## monoclinic As$_2$Te$_3$
BEEF-vdW results
incompressibility: 16 GPa
measured: bulk modulus = 24 GPa (powder, high-pressure X-ray diffraction)

## HfPt$_2$ (Cmcm)
r²SCAN results
incompressibility: 216 GPa

## Ca3Pd2C12 (R-3m)
r²SCAN results
incompressibility: 136 GPa

## Ti5NbPd4 (P4/mmm)
r²SCAN results
incompressibility: 149 GPa

## AuCuCoSn (P3m1)
HSEsol results
incompressibility: 115 GPa

## HfMg$_5$ (Cmmm)
GGA-PBEsol results
incompressibility: 48 GPa

## CaAl$_2$Si$_2$O$_8$ (P$\bar{1}$)
r²SCAN results
incompressibility: 93 GPa
measured: CaAl2Si2O8 (Ca-feldspar, P-1): bulk modulus = 85 GPa

## MgNbPd$_4$ (C2/m)
r²SCAN results
incompressibility: 161 GPa